Calculated properties

formula; space group; system; expt.; method; remark; result
Ga3In2As4Sb; Cm; -; -; r²SCAN; -; volume 26.1 Å³/atom
Zn5TeSe4; I-4m2; -; -; G0W0 from r2SCAN (with r2SCAN's spin-orbit coupling added); -; "theoretical least direct gap by G0W0 with spin-orbit coupling 2.22 eV; theoretical excess of the least direct gap over the band gap by G0W0 with spin-orbit coupling 0.00 eV"
MgGeP2; I-42d; holes; -; r2SCAN with spin–orbit coupling; -; "Seebeck coefficient at 300 K (doping 1e+18 per cm³) 423 μV/K; Seebeck coefficient at 300 K (doping 1e+19 per cm³) 245 μV/K; Seebeck coefficient at 300 K (doping 1e+20 per cm³) 138 μV/K; Seebeck coefficient at 300 K (doping 1e+21 per cm³) 63 μV/K"
ordered Mg0.5Zn0.5Pd; P4/mmm; P4/mmm order with 33% unlike pairs; -; RPA@r2SCAN; -; energy relative to the Fm-3m order 9.407 meV/atom
Sr2CrOsO6; R-3; -; -; r2SCAN+U; -; mean electron effective mass 2.20 m_e
LiMgLa2Au4Zn4; C2/m; -; -; r2SCAN+SOC; -; density of states within about 0.4 eV of the Fermi level 0.524 states/eV per atom
Ba2MoO4; Pnma; -; -; r²SCAN; -; formation energy -2.54 eV/atom
KUCl6; C2; -; -; r2SCAN+U; -; "energy above hull 19 meV/atom; density 2.82 g/cm³"
chalcopyrite In0.5Al0.5As; I-42d; -; -; r2SCAN+rVV10; -; "nearest neighbours (Al–As) 2.45 Å; nearest neighbours (In–As) 2.63 Å"
ordered Sr0.5Ca0.5S2; P4/nbm; -; -; TASK; -; mean electron effective mass 0.61 m_e
Ca5Si2N6; C2/m; at 300 K; -; r²SCAN; -; "lattice thermal conductivity (a) 2.4 W/(m K); lattice thermal conductivity (b) 1.7 W/(m K); lattice thermal conductivity (c) 1.9 W/(m K)"
Sc3Au; Immm; -; -; r²SCAN; -; "electrons per atom (filled shells, Sc 3d) 1.9; band centre from the Fermi level (filled shells, Sc 3d) -1.20 eV; electrons per atom (filled shells, Au 5d) 9.5; band centre from the Fermi level (filled shells, Au 5d) -5.27 eV"
PtGaSb; F-43m; -; -; r²SCAN; -; "absorption of a small sphere in water (400 to 700 nm) 12 μm²/μm³; absorption of a small sphere in water (700 to 1350 nm) 7.5 μm²/μm³"
TlMnF4; C2/c; -; -; r2SCAN+U; -; bulk modulus 38 GPa
MnTaVO6; P-31c; -; -; r2SCAN+U; -; "Neel temperature 26 K; mean field temperature 33 K; Curie Weiss temperature 5.7 K; magnon bandwidth 4.4 meV; fastest magnon speed 1.3 km/s; slowest magnon speed 0.98 km/s"
hexagonal Nb4AlC3(0001) covered by tetragonal TiGa3(001); -; -; -; r2SCAN+rVV10; -; "work of separation 4.24 J/m²; shortest distance across 2.68 Å; contact potential -0.26 eV"
Th2Al2Se; R-3m; -; -; r2SCAN+rVV10; -; "states at the Fermi level per eV per atom of its element (Th 6d) 0.53; states at the Fermi level per eV per atom of its element (Th 5f) 0.26; states at the Fermi level per eV per atom of its element (Al 3p) 0.12; states at the Fermi level per eV per atom of its element (Se 4p) 0.055"
CuZn2AlS4; I-42m; -; -; r²SCAN; -; volume 19.0 Å³/atom
NiAs-type PdTe; -; vanadium substitutional on Pd, 1 in 16; -; GGA-PBEsol; -; "density of states within about 0.4 eV of the Fermi level 0.568 states/eV per atom; spin polarisation near the Fermi level 7.21 %; net spin moment of the cell 2.196 μB; largest spin moment on one atom 1.877 μB"
Mg2InSbN4; Pmn2_1; Sb vacancy; -; r2SCAN with HSE06 band edges; further charges may be stable; "unpaired electrons (charge +3) 0.00; unpaired electrons (charge +2) 1; unpaired electrons (charge +1) 0.00; unpaired electrons (charge 0) 1"
Hf3Pd4; R-3; neutral Hf on the Pd site (14-fold site), 28-atom cell, Hf-rich; -; HSE; doubtful: it includes the strain energy of another functional's geometry; formation energy 1.06 eV
Nd3CuGeS7; P6_3; -; -; r²SCAN; signs depend on the cell's orientation; "electrons' part of the Pockels coefficient (r33) 0.07 pm/V; electrons' part of the Pockels coefficient (r13) -0.30 pm/V; electrons' part of the Pockels coefficient (r51) -0.32 pm/V; electrons' part of the Pockels coefficient (r41) 0.00 pm/V"
Li3Pd; Fm-3m; (111) surface, ending in half a plane of Li over Li and Pd; -; r²SCAN; -; work function 2.93 eV
Ga substituting for Ge or Si at the Si0.5Ge0.5/Si(111) heterointerface; -; 1.95×10¹⁴ per cm²; -; r²SCAN; the alloy is an ordered stand-in; "segregation energy (from the interior of Si) -0.26 eV; segregation energy (from the interior of Si0.5Ge0.5) 0.05 eV; partition energy (inside Si0.5Ge0.5 less inside Si) -0.30 eV"
amorphous Si85Ca15 oxide; -; -; -; r²SCAN; a learned potential made the glass; static dielectric constant 5.205
ordered Hg0.25Cd0.75O; Pmn2_1; hole carriers; -; r2SCAN with spin–orbit coupling; The undoped crystal's own electrons and holes change the coefficient by 10 μV/K or more up to 10²⁰ per cm³ at 300 K, up to 10²⁰ at 600 K and up to 10²¹ at 900 K, and the second set's often at heavier doping and lower temperature too. Those values, of which some even have their sign reversed, hang on the gap, and on giving electrons and holes the same relaxation time. r2SCAN usually makes a gap too narrow. HSE06 gives these bands a gap of 0.56 eV; "Seebeck coefficient at 900 K (doping 1e+18 per cm³) -66 μV/K; Seebeck coefficient at 900 K (doping 1e+19 per cm³) -60 μV/K; Seebeck coefficient at 900 K (doping 1e+20 per cm³) 21 μV/K; Seebeck coefficient at 900 K (doping 1e+21 per cm³) 160 μV/K"
TaCoRuIr; Pmmm; -; -; r²SCAN; -; "electrons per atom (filled shells, Ta 5d) 3.9; band centre from the Fermi level (filled shells, Ta 5d) -3.37 eV; electrons per atom (filled shells, Co 3d) 7.7; band centre from the Fermi level (filled shells, Co 3d) -2.13 eV; electrons per atom (filled shells, Ru 4d) 7.3; band centre from the Fermi level (filled shells, Ru 4d) -2.79 eV"
L12 FePd3; -; at 5 GPa; FePd3 (Pm-3m) at ambient pressure: band gap 0 eV (a metal, no gap); PBEsol+DMFT; -; theoretical band gap 0.00 eV
MgScGaS4; Imma; -; -; PET-OMAD-S (machine-learned potential); without LO-TO splitting; highest zone-center phonon frequency 379 cm-1
delta-TaN; Fm-3m; dilute Y substitutional on Ta; -; r²SCAN; with a chemical potential of -0.6 eV for the replaced atom; heat of solution from its element -3.18 eV
AgAsSe2; R-3; -; AgAsSe2 (R-3m): volume 22.54 Å³/atom (diffraction); r2SCAN+rVV10; -; volume 23.9 Å³/atom
La2AcO4Br; P4/mmm; -; -; r2SCAN shifted to the HSE06 gap; -; "refractive index at 589 nm (across c) 2.06; refractive index at 589 nm (along c) 1.96"